Calculated properties

Compound	Symmetry	Theory	Result	expt.
Ni3TeO6	R3	r2SCAN+U	average atomic volume at 300 K 10.55 Å3/atom; density at 300 K 6.29 g/cc; static bulk modulus B_0 181 GPa; bulk modulus B at 0 K 176 GPa; bulk modulus B at 300 K 173 GPa; heat capacity C_p at 300 K 190 J/(mol K)	volume 10.37 Å³/atom (292 K, diffraction)
ZrW2O8	P213	DFT-r2SCAN	molar heat capacity at constant volume at 50 K 51 J/(mol K); molar heat capacity at constant volume at 100 K 106 J/(mol K); molar heat capacity at constant volume at 200 K 172 J/(mol K); molar heat capacity at constant volume at 298 K 205 J/(mol K); molar heat capacity at constant volume at 600 K 249 J/(mol K); molar heat capacity at constant volume at 1000 K 264 J/(mol K)	heat capacity 207 J/(mol K) (298.15 K, calorimetry)
Ru2Rh3Pt3	Immm	DFT-r2SCAN	energy above hull (E_hull) 9 meV/atom; E_coh 5.78 eV/atom; N(E_F) 0.99 per eV per atom; γ_bare 18.56 mJ/(mol K²); density 16 g/cc; formation energy with SOC -0.036 eV/atom	-
Ca2BiNiO6	P21/m	r2SCAN+U	energy above hull (E_hull) 82 meV/atom; N(E_F) 0.12 per eV per atom; γ_bare 2.8 mJ/(mol K²); density 6.03 g/cc; formation energy with SOC -1.883 eV/atom	-
Y2ZnTiO6	R3	DFT-r2SCAN	vibrational entropy at 50 K 12 J/(mol K); vibrational entropy at 100 K 47 J/(mol K); vibrational entropy at 200 K 129 J/(mol K); vibrational entropy at 298 K 200 J/(mol K); vibrational entropy at 600 K 352 J/(mol K); vibrational entropy at 1000 K 474 J/(mol K)	-
CuAl2-type FeSn2	-	DFT-r2SCAN	energy above hull (E_hull) 124 meV/atom; E_coh 3.60 eV/atom; N(E_F) 0.18 per eV per atom; γ_bare 1.29 mJ/(mol K²); density 8.45 g/cc; formation energy with SOC 0.128 eV/atom	-
TaMn4Ga	F-43m	DFT-r2SCAN	energy above hull (E_hull) 158 meV/atom; E_coh 3.95 eV/atom; N(E_F) 0.73 per eV per atom; γ_bare 10.32 mJ/(mol K²); density 9.79 g/cc; formation energy with SOC -0.001 eV/atom	-
La5Y3O12	I2_12_12_1	DFT-r2SCAN	molar heat capacity at constant volume at 50 K 70 J/(mol K); molar heat capacity at constant volume at 100 K 196 J/(mol K); molar heat capacity at constant volume at 200 K 358 J/(mol K); molar heat capacity at constant volume at 298 K 422 J/(mol K); molar heat capacity at constant volume at 600 K 478 J/(mol K); molar heat capacity at constant volume at 1000 K 490 J/(mol K)	-
perovskite YCrO3	-	r2SCAN+U	vibrational entropy at 50 K 3.0 J/(mol K); vibrational entropy at 100 K 16.0 J/(mol K); vibrational entropy at 200 K 52.0 J/(mol K); vibrational entropy at 298 K 85.5 J/(mol K); vibrational entropy at 600 K 160.0 J/(mol K); vibrational entropy at 1000 K 220.5 J/(mol K)	-
Sr2Au7Zn12	P-6	DFT-r2SCAN	energy above hull (E_hull) 18 meV/atom; E_coh 2.53 eV/atom; N(E_F) 0.30 per eV per atom; γ_bare 15.1 mJ/(mol K²); density 10.29 g/cc; formation energy with SOC -0.392 eV/atom	-
Ag3In2(PO4)3	C2/c	DFT-r2SCAN	molar heat capacity at constant volume at 50 K 98 J/(mol K); molar heat capacity at constant volume at 100 K 184 J/(mol K); molar heat capacity at constant volume at 200 K 290 J/(mol K); molar heat capacity at constant volume at 298 K 354 J/(mol K); molar heat capacity at constant volume at 600 K 442 J/(mol K); molar heat capacity at constant volume at 1000 K 476 J/(mol K)	-
LaRhSi	P4/nmm	DFT-r2SCAN	energy above hull (E_hull) 51 meV/atom; E_coh 5.68 eV/atom; N(E_F) 0.16 per eV per atom; γ_bare 1.11 mJ/(mol K²); density 6.77 g/cc	-
Nb	-	PBEsol+DMFT	linear specific heat coefficient γ 3.918 mJ/(mol K²)	Sommerfeld coefficient 7.79 mJ/(mol K²) (bcc)
Sc4ZrAg3	P4/mmm	DFT-r2SCAN	energy above hull (E_hull) 25 meV/atom; E_coh 3.98 eV/atom; N(E_F) 1.06 per eV per atom; γ_bare 20.08 mJ/(mol K²); density 5.91 g/cc	-
Y2MnNiGe4	Amm2	DFT-r2SCAN	energy above hull (E_hull) 95 meV/atom; E_coh 4.55 eV/atom; N(E_F) 0.50 per eV per atom; γ_bare 9.36 mJ/(mol K²); density 6.51 g/cc	-
Mo3Co3Ag2	Pmm2	PBEsol+DMFT	linear specific heat coefficient γ 65.512 mJ/(mol K²)	-
Dy3Zn11	Immm	DFT-r2SCAN	energy above hull (E_hull) 0.0 meV/atom; N(E_F) 0.41 per eV per atom; γ_bare 13.4 mJ/(mol K²); density 8.28 g/cc	-
Ni2RhPt9	P4/mmm	DFT-r2SCAN	energy above hull (E_hull) 11 meV/atom; E_coh 5.55 eV/atom; N(E_F) 1.17 per eV per atom; γ_bare 33.1 mJ/(mol K²); density 18.82 g/cc; formation energy with SOC -0.060 eV/atom	-
Cs3Ce2ZrS6	C2/m	r2SCAN+rVV10	energy above hull (E_hull) 59 meV/atom; E_coh 4.92 eV/atom; N(E_F) 0.48 per eV per atom; γ_bare 13.6 mJ/(mol K²); density 4.57 g/cc	-
LaPd2B2C	I4/mmm	DFT-r2SCAN	energy above hull (E_hull) 29 meV/atom; E_coh 5.93 eV/atom; N(E_F) 0.32 per eV per atom; γ_bare 4.56 mJ/(mol K²); density 7.93 g/cc	-
AcCoPH	P4/nmm	DFT-r2SCAN	energy above hull (E_hull) 41 meV/atom; E_coh 4.40 eV/atom; N(E_F) 0.44 per eV per atom; γ_bare 4.12 mJ/(mol K²); density 7.95 g/cc; formation energy with SOC -0.909 eV/atom	-
LiZrCoSi	P4/nmm	PBEsol+DMFT	linear specific heat coefficient γ 10.144 mJ/(mol K²)	-
BaCo2N2	I4/mcm	a learned potential, harmonic, at constant volume, without any electrons' part, on a structure that the potential relaxed and DFT didn't	harmonic heat capacity at 298 K by a learned potential 99.0 J/(mol K)	-
Mn2FeRu	P4mm	DFT-r2SCAN	energy above hull (E_hull) 87 meV/atom; E_coh 4.37 eV/atom; N(E_F) 0.72 per eV per atom; γ_bare 6.76 mJ/(mol K²); density 8.31 g/cc	-